Simulation summary

Compound; Symmetry; System; Theory; Remark; Result; expt.
rhombohedral NbTaCN; R3m; -; GGA-PBEsol; -; formation energy -0.95 eV/atom; -
tetragonal Ti-Ni-In compound Ti2Ni2In; P4/mbm; -; GGA-PBE; -; formation energy -0.41 eV/atom; -
trigonal cesium thallium vanadium oxide (Cs2Tl2V2O7); P3m1; -; r2SCAN meta-GGA; -; "density-of-states mass of the electrons 8.24 mₑ; electron mass in the lightest direction 4.56 mₑ; electron mass in the heaviest direction 11.04 mₑ; electrons' distance to the next band at their edge 0.00 eV; density-of-states mass of the holes 6.65 mₑ; hole mass in the lightest direction 3.08 mₑ"; -
ThCr2Si2-type Pd2SrSb2; -; -; r2SCAN meta-GGA; -; "density 7.59 g/cm³; energy above competing phases 13 meV/atom; cohesive energy 3.83 eV/atom; states at Fermi level 0.36 per eV per atom"; -
orthorhombic TiP2S6; Fdd2; -; r2SCAN meta-GGA; -; theoretical band gap 1.64 eV; -
cubic SrTiO3; Pm-3m; +1.5% biaxial strain in the (001) plane; GGA-PBEsol; doubtful; hole mass (harmonic mean over directions) 1.151 m_e; -
tetragonal bismuth niobium vanadium oxide (Bi2NbVO8); I-4m2; -; LAK; doubtful; mean electron effective mass 2.54 m_e; -
tetragonal beryllium hydride (BeH2); P42/mnm; -; GGA-PBEsol; -; "shear modulus (Hill average) 67.97 GPa; Young's modulus (Hill average) 161.5 GPa; elastic constant C11 132.2 GPa; elastic constant C12 59.04 GPa; elastic constant C13 39.73 GPa"; -
trigonal cadmium mercury zinc telluride (Cd3HgZn2Te6); P3m1; at p = 1.5 GPa; GGA-PBEsol; -; theoretical band gap 0.28 eV; -
Ga2PAs; P3m1; on the lattice of Al2PAs; HSE06@PBE; -; theoretical smallest direct gap 1.534 eV; GaP0.5As0.5 (alloy, F-43m): smallest direct gap 2.04 eV (polycrystal, 1e+17 carriers per cm³, 300 K, electroreflectance)
rhombohedral magnesium osmium hydride (Mg2OsH6); R-3; -; r2SCAN meta-GGA; -; formation energy -0.40 eV/atom; -
TmZn2; Imma; -; r2SCAN meta-GGA; -; volume 18.8 Å³/atom; volume 19.50 Å³/atom (diffraction)
tetragonal calcium rhodium phosphide (CaRh2P2); I4/mmm; -; r2SCAN meta-GGA; -; "width of the hyperbolic range of photon energy 0.00 eV; chroma C* 7; lightness L* 75; redness a* 2; yellowness b* 7; least plasma energy over polarisations 2.45 eV"; -
monoclinic LaB2N3; Cm; -; r2SCAN meta-GGA; -; "density 4.65 g/cm³; energy above competing phases 63 meV/atom; cohesive energy 6.55 eV/atom"; -
tetragonal Li-Ga compound Li3Ga4; P-4m2; -; PBEsol with the coupling to phonons; -; Sommerfeld coefficient γ 4.13 mJ/(mol K²); -
MoP; P-6m2; +4.5% biaxial strain in the (10-10) plane, other dimensions held; GGA-PBEsol; -; "mean distance to the nearest neighbour 2.499 Å; shortest distance from Mo to its first shell of neighbours 2.499 Å; longest distance from Mo to its first shell of neighbours 2.526 Å"; -
NaCu2VSe4; Cc; -; r2SCAN+rVV10; -; volume 23.6 Å³/atom; -
Heusler AlPd2Sc; -; -; GGA-PBEsol; without LO-TO splitting; highest zone-center phonon frequency 271 cm-1; -
CuAu-ordered In0.5Ga0.5Sb; -; same cell size and shape as InAlSb2; RPBE; -; theoretical band gap 0.00 eV; unstrained In0.5Ga0.5Sb (alloy, F-43m): band gap 0.34 eV
orthorhombic europium thulium copper sulfide (EuTmCuS3); Cmcm; -; r2SCAN meta-GGA; -; formation energy -1.94 eV/atom; -
orthorhombic gadolinium platinum silicide (GdPt2Si); Pnma; -; GGA-PBE; -; net magnetic moment 1.77 μB/atom; -
La4CuTe8; Pm; -; r2SCAN+rVV10; -; net magnetic moment 0.00 μB/atom; -
tetragonal GeO2; -; (001) biaxial strain, ε = -0.5%; rigid-ion Morse (force field); -; "energy relative to the unstrained cell 0.744 meV/atom; mean in-plane stress, positive in tension -2.571 GPa"; -
MnInO3; P63cm; -; a learned potential, quasi-harmonic to first order, on a structure that the potential relaxed and DFT didn't; -; "mean linear thermal expansion at 300 K by a learned potential 6.9 10⁻⁶/K; mean linear thermal expansion from 300 to 1000 K by a learned potential 8.3 10⁻⁶/K; mean Grüneisen parameter at 300 K by a learned potential 1.37; thermal pressure coefficient at 300 K by a learned potential 3.84 MPa/K; thermal expansion along a at 300 K by a learned potential 5.8 10⁻⁶/K; thermal expansion along b at 300 K by a learned potential 5.8 10⁻⁶/K"; -
MnNiSn; F-43m; compare: mixture; RPBE; -; "volume in RPBE 17.73 Å³ per atom; formation energy in RPBE -0.090 eV per atom; largest moment on an atom in RPBE 3.56 μB"; -
monoclinic ordered Cs0.4K0.6ZnAs; Cm; -; HSE06 hybrid DFT; -; theoretical least direct gap 1.22 eV; -
tetragonal TaTiCN; P4/mmm; -; r2SCAN meta-GGA; -; volume 10.3 Å³/atom; -
orthorhombic radium niobium oxide (Ra2Nb2O7); Cmc21; -; r2SCAN meta-GGA; -; volume 16.0 Å³/atom; -
tetragonal ordered Sc0.25Ga0.25Al0.5N; P-42m; -; GGA-PBEsol; -; static dielectric constant 10.5; -
tetragonal magnesium zinc selenide (MgZn2Se3); I-4m2; -; PET-OMat-S (machine-learned potential); -; bulk modulus 52 GPa; -
rhombohedral sodium lanthanum selenide (NaLaSe2); R-3m; -; r2SCAN meta-GGA; without LO-TO splitting; highest zone-center phonon frequency 181 cm-1; -
orthorhombic Mg2PN3; Cmc21; temperature: 300; r2SCAN+rVV10; -; "lattice thermal conductivity in its best direction at 300 K by the Boltzmann equation in r2SCAN 30.61 W/(m K); mean lattice thermal conductivity with one isotope of each element at 300 K by the Boltzmann equation in r2SCAN 27.77 W/(m K); share of the heat-carrying phonons' scattering that is by four-phonon collisions at 300 K by the Boltzmann equation in r2SCAN 7 %; free path beyond which half of the heat is carried at 300 K by the Boltzmann equation in r2SCAN 92.3 nm"; -